zinc-blende AlP: calculated and measured properties

Electronic dielectric constant: calculated: DFT-PBE 8.141; revPBE 8.01; DFT-r2SCAN 7.325; r2SCAN shifted to the HSE06 gap 7.36; BLYP 7.88; revPBE+D3 7.94; PBEsol+D3(BJ) 8.292; PBE0 7.11; DFT (LDA) 8.33; DFT-PBEsol 8.321; PBE+D3 8.11; r2SCAN with independent particles and HSE06's gap, on the r2SCAN structure 7.36; r2SCAN+D3(BJ)-ATM 7.316; DFT-HSE06 7.22 | experiment: 7.54; 7.5 (zinc-blende)
Entropy at 300 K: calculated: DFT-PBEsol 42.46 J/(K mol AlP); DFT-PBE 42.28 J/(K mol AlP); DFT (LDA) 42 J/(K mol AlP); PET-OMAD-S (machine-learned potential) 43 J/(K mol AlP) | experiment: 47.3 J/(mol K) (standard entropy, zincblende, 298.15 K); 47 J/(mol K) (standard entropy, zinc blende, 298 K)
TO phonon: calculated: vdW-DF3-opt2 432 cm⁻¹; DFT-PBEsol 434 cm⁻¹; PBE0 444 cm⁻¹; DFT-PBE 427 cm⁻¹; r2SCAN-L 437 cm⁻¹; DFT (LDA) 440 cm⁻¹; DFT-r2SCAN 439 cm⁻¹; r2SCAN+D4 444 cm⁻¹; PBE+D3 442 cm⁻¹; PET-MAD, harmonic, on a structure that the potential relaxed and DFT didn't 433 cm⁻¹; optB88-vdW 429 cm⁻¹; BLYP 413 cm⁻¹; rVV10 423 cm⁻¹; RPBE 420 cm⁻¹ | experiment: 54.6 meV, or 440 cm⁻¹ (300 K); 439 cm⁻¹ (sphalerite, 298 K)
Heat capacity at 300 K: calculated: DFT (LDA) 41.14 J/(K mol AlP); DFT-PBEsol 41.32 J/(K mol AlP); DFT-r2SCAN 41 J/(K mol AlP); PET-OMAD-S (machine-learned potential) 41.46 J/(K mol AlP); DFT-PBE 41.54 J/(K mol AlP); r2SCAN, quasi-harmonic to first order, at constant pressure, with the electrons' part, if any 41 J/(K mol AlP); PBEsol, quasi-harmonic to first order, at constant pressure 41.4 J/(K mol AlP) | experiment: 42.2 J/(mol K) (heat capacity, 300 K)
Melting point: calculated: DFT-r2SCAN 2233 K | experiment: 2550 °C, or 2823 K (cubic); 2803 K